| crystal | space group | system | functional | remark | result | lab value |
|---|---|---|---|---|---|---|
| BaPd3Sb | Imma, No. 74 | 121Sb Mössbauer spectrum | DFT-r2SCAN | - | isomer shift against InSb (Sb) 2.40 mm/s; quadrupole coupling (Sb) -4.72 mm/s; field gradient Vzz (Sb) 10.8 ×10²¹ V/m²; field gradient's asymmetry (Sb) 0.23 | - |
| Rb2MgSnCl6 | Fm-3m, No. 225 | - | r2SCAN+rVV10 | - | energy above hull 45 meV/atom; cohesive energy 3.44 eV/atom; density 3.04 g/cm³; formation energy with spin-orbit coupling -1.951 eV/atom | - |
| wurtzite ZnO | P63mc | - | r2SCAN+D4 | without LO-TO splitting | highest zone-center phonon 550 cm⁻¹ | highest zone-centre phonon = 551.7 cm⁻¹ (single crystal, 10 K, inelastic neutron scattering) |
| 2H-WSe2 | - | cell and ions relaxed in r2SCAN+rVV10 | G₀W₀@HSE06 | - | calculated band gap 1.58 eV | band gap = 1.3 eV (2H, time-resolved ARPES) |
| Ca6Te5 | C2/m | at 600 K | r2SCAN+rVV10 | - | lattice thermal conductivity within one 100 nm grain (a) 1.7 W/(m K); lattice thermal conductivity within one 100 nm grain (b) 1.5 W/(m K); lattice thermal conductivity within one 100 nm grain (c) 1.7 W/(m K) | - |
| antiperovskite Ca3SnO | Pm-3m, No. 221 | neutral V(O), O-rich limit | DFT-r2SCAN | - | formation energy 7.06 eV | - |
| InP2S6 | R3, No. 146 | - | r2SCAN+rVV10 | - | calculated band gap 0.00 eV | - |
| HfPd2Pt | P4/mmm, No. 123 | - | DFT-PBEsol | - | volume 15.6 Å³ per atom | - |
| CsCl-type RuSi | Pm-3m, No. 221 | - | r2SCAN + SOC | The undoped crystal's own electrons and holes change the coefficient by 10 μV/K or more up to 10²⁰ per cm³ at 300 K, up to 10²¹ at 600 K and up to 10²¹ at 900 K, and the second set's often at heavier doping and lower temperature too. Those values, of which some even have their sign reversed, hang on the overlap, and on giving electrons and holes the same relaxation time. HSE06 gives these bands no gap | undoped carriers of each sign (300 K) 1.5e+21 per cm³; undoped carriers of each sign (600 K) 1.6e+21 per cm³; undoped carriers of each sign (900 K) 1.6e+21 per cm³ | - |
| La4Cu3MoO12 | P21/m | - | r2SCAN+U | - | largest spin moment within a sphere 0.62 μB | - |
| Be(0001) [P6_3/mmc]/Ca4As2O(101) [I4/mmm] | - | - | r2SCAN+rVV10 with HSE06 band edges | this method failed a lab check: a barrier's change between two metals on one substrate | electron barrier 0.715 eV; hole barrier 1.14 eV | - |
| BaLaAuSe3 | Cmcm | - | r2SCAN+rVV10 | - | electron effective mass 0.89 electron masses | - |
| Y2Ni12P7 | P-6, No. 174 | - | r2SCAN+rVV10 | - | shear modulus 82 GPa; Young's modulus 215 GPa | - |
| TiCu2 (110) surface | Cmcm, No. 63 | terminated by Cu over Ti | DFT-r2SCAN | - | surface energy 2.12 J/m² | - |
| Na3H2Cl | P-3m1, No. 164 | - | DFT-r2SCAN | - | nearest neighbours (Na–H) 2.50 Å; nearest neighbours (Na–Cl) 2.72 Å | - |
| Li5Ti8O16 | R-3m, No. 166 | - | DFT-r2SCAN | the magnetic order is undecided | magnetic moment 0.08 μB per atom | - |